Simulation summary

- rhombohedral Sc11V8C19 [R3m]: r2SCAN mass per unit volume 4.25 g/cm³, ΔE vs. competing phases 172 meV per atom, atomization energy per atom 6.43 eV/atom, density of states at the Fermi energy 0.35 per eV per atom
- monoclinic AgCdAlTe3 [Cm]: r2SCAN+rVV10 enthalpy of formation -0.42 eV/atom
- TiIrRhPt [Pmmm], +1.5% uniaxial strain along [100]: r2SCAN lowest zone-centre optic mode frequency (negative when imaginary) 121.8 cm⁻¹
- tetragonal CaRh4Si3 [P4/mmm]: r2SCAN ε1 at 633 nm -0.82, imaginary dielectric function ε2(633 nm) 20
- KPt2In2 [I4/mmm]: r2SCAN+rVV10 mass per unit volume 9.44 g/cm³, ΔE vs. competing phases 66 meV per atom, atomization energy per atom 4.12 eV/atom, density of states at the Fermi energy 0.50 per eV per atom
- tetragonal NiAlCrO4 [P4122]: r2SCAN+U largest sphere-integrated spin magnetic moment 2.43 μB, energy of the most stable non-altermagnetic spin configuration with respect to the most stable altermagnetic one -2.9 meV per magnetic atom
- YSc2InN [P2/m], W substituting for Sc, 1 in 12: SOGGA (remark: doubtful: it includes the strain energy of another functional's geometry) ΔE_sub 2.76 eV
- hexagonal Sc5Pb3 [P63/mcm]: r2SCAN enthalpy of formation -0.59 eV/atom; vs measured: formation enthalpy -490.4 kJ/mol (high-temperature direct synthesis calorimetry)
- Hf2CS MAX phase [P63/mmc]: r2SCAN bulk modulus K 184 GPa
- C(111) [Fd-3m] contacted by La(0001) [P63/mmc]: r2SCAN+rVV10 with HSE06 band edges (remark: this method failed a lab check: a barrier's change between two metals on one substrate) electron Schottky barrier 4.07 eV, hole Schottky barrier 1.23 eV
- Zr2As [I4/mmm]: r2SCAN ε1 at 633 nm -5.0, imaginary dielectric function ε2(633 nm) 21
- amorphous Ge27Ga15Si7Se51: r2SCAN+D3 (remark: a learned potential made the glass) formation energy E_f -0.281 eV/atom